PBEsol+D3(BJ) gives C4O2Se4 in P21/c (-0.75% biaxial strain in the (010) plane) a calculated band gap of 2.73 eV.
HSE gives ScGe2SbTe5 in P3m1 a calculated band gap of 0.66 eV.
PBEsol+D3 gives Ca<sub>3</sub>NF<sub>3</sub> in #11 a calculated band gap of 2.47 eV.
B3PW91 predicts that CsBe<sub>4</sub>As<sub>3</sub> in #123 (+1.5% uniaxial strain along [001]) has a calculated band gap of 1.53 eV.
HSE predicts that LiAlGeS<sub>4</sub> in #82 has a calculated band gap of 3.75 eV.
HSE gives LaFeIrAsP in C222 a calculated band gap of 0.00 eV.
HSE gives Zn5Hg3S8 in P3m1 (on the lattice of Cd5Hg3S8) a calculated band gap of 1.14 eV.
r²SCAN predicts that EuNi<sub>2</sub>As<sub>2</sub> in #139 has a calculated band gap of 0.00 eV.
HSE predicts that Ba<sub>3</sub>Si<sub>2</sub>N<sub>2</sub> in #11 has a calculated band gap of 0.00 eV.
r²SCAN gives Ag2CO3 in P21/m (-1% uniaxial strain along [001]) a calculated band gap of 0.79 eV. When unstrained Ag2CO3 (monoclinic, P21/m) is measured, the band gap is 2.36 eV (powder, UV-vis diffuse reflectance).
r²SCAN predicts that W<sub>6</sub>Fe<sub>6</sub>C in #227 has a calculated band gap of 0.00 eV.
M06-SX gives TaPt<sub>2</sub>Cu in #123 a calculated band gap of 0.00 eV.
HSE gives AgAl8Gd2Ge4Pt in C2/m a calculated band gap of 0.00 eV.
r²SCAN predicts that Ba<sub>2</sub>AuAl<sub>4</sub>Si<sub>3</sub> in #115 has a calculated band gap of 0.00 eV.
HISS+SOC gives Sr<sub>2</sub>YInAg<sub>2</sub>Se<sub>6</sub> in #8 a calculated band gap of 1.60 eV.
r2SCANh predicts that Ca23HgSb8(BO3)8 in P3m1 has a calculated band gap of 1.28 eV.